Simulation summary

AlB2-type TaB₂ in P6/mmm, -3% biaxial strain in the (11-20) plane, other dimensions held by PBEsol => lowest q = 0 optical phonon frequency ν_opt (minus sign if imaginary) 436.2 cm-1, electron-phonon coupling parameter 0.703, electron mean free path at 300 K 9.136 nm
lithium copper antimonide (Li₂CuSb) in F4̄3m, +1% uniaxial strain along [111] by PBEsol => lowest q = 0 optical phonon frequency ν_opt (minus sign if imaginary) 121.7 cm-1, average lattice thermal conductivity at 300 K 3.989 W/(m·K), phonon thermal conductivity κph in the plane normal to c at 300 K 4.006 W/(m·K), c-axis phonon thermal conductivity κph at T = 300 K 3.954 W/(m·K), Tr(κL)/3 at 300 K with zero isotopic mass variance 4.018 W/(m·K)
hafnium molybdenum nitride (HfMoN₂) in Imm2 by PET-OMat-S (machine-learned potential) => lowest q = 0 optical phonon frequency ν_opt (minus sign if imaginary) 103.5 cm-1
sodium rhodium oxide (NaRhO₂) in R3̄m, on the lattice of CuRhO2 by MACE-MPA-0 (machine-learned potential) => lowest q = 0 optical phonon frequency ν_opt (minus sign if imaginary) -188.9 cm-1
In₂NSb in P4̄m2 by PBEsol => lowest q = 0 optical phonon frequency ν_opt (minus sign if imaginary) 53.46 cm-1
cadmium chloride (CdCl₂) in R3̄m, -1.5% biaxial strain in the (0001) plane by r2SCAN+D3(BJ) => lowest q = 0 optical phonon frequency ν_opt (minus sign if imaginary) 137.1 cm-1
scandium tantalum oxide (Sc₃TaO₇) in Cmmm by MACE-MPA-0+D3(BJ) (machine-learned potential) => lowest q = 0 optical phonon frequency ν_opt (minus sign if imaginary) -261.4 cm-1
fluorite CdF2 in Fm-3m, on the lattice of CaF2 by PBEsol => lowest q = 0 optical phonon frequency ν_opt (minus sign if imaginary) 199.8 cm-1
rock-salt NaBr, -0.5% biaxial strain in the (110) plane by PBEsol => lowest q = 0 optical phonon frequency ν_opt (minus sign if imaginary) 136.3 cm-1
TiCoIr2 in P4mm by PET-OMat-S (machine-learned potential) => lowest q = 0 optical phonon frequency ν_opt (minus sign if imaginary) 94.71 cm-1
antifluorite K₂S, +3% uniaxial strain along [111] by PBEsol => lowest q = 0 optical phonon frequency ν_opt (minus sign if imaginary) 123.7 cm-1, average lattice thermal conductivity at 300 K 3.066 W/(m·K), phonon thermal conductivity κph in the plane normal to c at 300 K 3.163 W/(m·K), c-axis phonon thermal conductivity κph at T = 300 K 2.871 W/(m·K), Tr(κL)/3 at 300 K with zero isotopic mass variance 3.085 W/(m·K)
AlB2-type YB2 in P6/mmm, +1% uniaxial strain along [11-20] by LDA => lowest q = 0 optical phonon frequency ν_opt (minus sign if imaginary) 359.6 cm-1
fluorite-type In₂Au, +3% biaxial strain in the (111) plane by PET-MAD-S 1.6 (machine-learned potential) => lowest q = 0 optical phonon frequency ν_opt (minus sign if imaginary) 98.78 cm-1
Ta2RhCu in I4/mmm by PBEsol => lowest q = 0 optical phonon frequency ν_opt (minus sign if imaginary) 116.5 cm-1, phonon-induced electrical resistivity parallel to the basal plane at 300 K 21.58 micro-ohm cm, e-ph resistivity at 300 K (I ∥ c) 20.11 micro-ohm cm, electron-phonon coupling parameter 0.630, electron mean free path at 300 K 4.123 nm
titanium tantalum niobium carbide (TiTa₂NbC₄) in I4̄m2 by PBEsol => lowest q = 0 optical phonon frequency ν_opt (minus sign if imaginary) 154.6 cm-1, phonon-induced electrical resistivity parallel to the basal plane at 300 K 16.08 micro-ohm cm, e-ph resistivity at 300 K (I ∥ c) 19.17 micro-ohm cm, electron-phonon coupling parameter 0.630, electron mean free path at 300 K 5.210 nm
AuCu2AsS4 in P-42m by WC => lowest q = 0 optical phonon frequency ν_opt (minus sign if imaginary) 21.78 cm-1
scandium gallium aluminum nitride (ScGaAlN₃) in Imm2, +2% biaxial strain in the (001) plane by PBE => lowest q = 0 optical phonon frequency ν_opt (minus sign if imaginary) -109.1 cm-1, mean high-frequency relative permittivity 8.252, n∞ (orientational average) 2.873
magnesium zinc oxide (MgZnO₂) in R3m by PBEsol => lowest q = 0 optical phonon frequency ν_opt (minus sign if imaginary) 115.7 cm-1, mean high-frequency relative permittivity 3.908, n∞ (orientational average) 1.977
RbICl₂ in R3̄m by PET-OMat-S (machine-learned potential) => lowest q = 0 optical phonon frequency ν_opt (minus sign if imaginary) 27.99 cm-1
scandium yttrium nitride (ScYN₂) in P4/nmm by MACE-MPA-0 (machine-learned potential) => lowest q = 0 optical phonon frequency ν_opt (minus sign if imaginary) 104.4 cm-1
InBSbP in P3m1 by PET-OMAD-S (machine-learned potential) => lowest q = 0 optical phonon frequency ν_opt (minus sign if imaginary) 23.61 cm-1
titanium bromide (TiBr₂) in Fm3̄m by r2SCAN => lowest q = 0 optical phonon frequency ν_opt (minus sign if imaginary) 139.5 cm-1
titanium hafnium carbide (Ti₂HfC₃) in I4/mmm by PBEsol => lowest q = 0 optical phonon frequency ν_opt (minus sign if imaginary) 179.9 cm-1, phonon-induced electrical resistivity parallel to the basal plane at 300 K 21.61 micro-ohm cm, e-ph resistivity at 300 K (I ∥ c) 17.72 micro-ohm cm, electron-phonon coupling parameter 0.198, electron mean free path at 300 K 18.89 nm
C in Fd-3m, +1% biaxial strain in the (001) plane by PBEsol => lowest q = 0 optical phonon frequency ν_opt (minus sign if imaginary) 1281 cm-1, mean high-frequency relative permittivity 5.902, average lattice thermal conductivity at 300 K 2172 W/(m·K), phonon thermal conductivity κph in the plane normal to c at 300 K 2168 W/(m·K), c-axis phonon thermal conductivity κph at T = 300 K 2181 W/(m·K), Tr(κL)/3 at 300 K with zero isotopic mass variance 3033 W/(m·K); vs experiment: unstrained C (Fd-3m): electronic permittivity 5.7, thermal conductivity 2200 W/(m K) (300 K); unstrained C (diamond, Fd-3m): thermal conductivity 19.5 W/(cm K), or 1950 W/(m K) (300 K), thermal conductivity 2000 W/(m K) (293 K)
D022 TiAl3 in I4/mmm, -0.75% biaxial strain in the (001) plane by PBEsol => lowest q = 0 optical phonon frequency ν_opt (minus sign if imaginary) 204.5 cm-1, phonon-induced electrical resistivity parallel to the basal plane at 300 K 8.909 micro-ohm cm, e-ph resistivity at 300 K (I ∥ c) 9.879 micro-ohm cm, electron-phonon coupling parameter 0.154, electron mean free path at 300 K 16.55 nm; vs experiment: TiAl3 (I4/mmm): resistivity 20 μΩ cm (film, approximate value)
Ni-Al compound NiAl in P6̄m2, on the lattice of AgAl by PBEsol => lowest q = 0 optical phonon frequency ν_opt (minus sign if imaginary) 120.2 cm-1
Ba2SnO4 in Pnma by PBEsol => lowest q = 0 optical phonon frequency ν_opt (minus sign if imaginary) -72.94 cm-1
Hf2TaC2N in P-3m1 by r2SCAN => lowest q = 0 optical phonon frequency ν_opt (minus sign if imaginary) 101.5 cm-1
α-Hf by PBEsol => lowest q = 0 optical phonon frequency ν_opt (minus sign if imaginary) 77.98 cm-1, phonon-induced electrical resistivity parallel to the basal plane at 300 K 30.66 micro-ohm cm, e-ph resistivity at 300 K (I ∥ c) 27.98 micro-ohm cm, electron-phonon coupling parameter 0.412, electron mean free path at 300 K 5.074 nm; vs experiment: resistivity 32 μΩ cm (hexagonal, single crystal, in the basal plane, 273 K), resistivity 32.7 μΩ cm (hexagonal, single crystal, along c, 273 K), electron–phonon coupling constant 0.34 (by McMillan's formula, from Tc and Debye temperature, mu* = 0.13)
magnesium cadmium mercury sulfide (MgCdHgS₃) in P3m1 by PET-OMAD-S (machine-learned potential) => lowest q = 0 optical phonon frequency ν_opt (minus sign if imaginary) 27.97 cm-1
Sr₂PBr in R3̄m by PET-MAD-S 1.6 (machine-learned potential) => lowest q = 0 optical phonon frequency ν_opt (minus sign if imaginary) 69.69 cm-1, average lattice thermal conductivity at 300 K 1.707 W/(m·K), phonon thermal conductivity κph in the plane normal to c at 300 K 1.943 W/(m·K), c-axis phonon thermal conductivity κph at T = 300 K 1.236 W/(m·K), Tr(κL)/3 at 300 K with zero isotopic mass variance 1.717 W/(m·K)
niobium titanium nitride (NbTiN₂) in P4/nmm by PET-MAD-S 1.6 (machine-learned potential) => lowest q = 0 optical phonon frequency ν_opt (minus sign if imaginary) 104.2 cm-1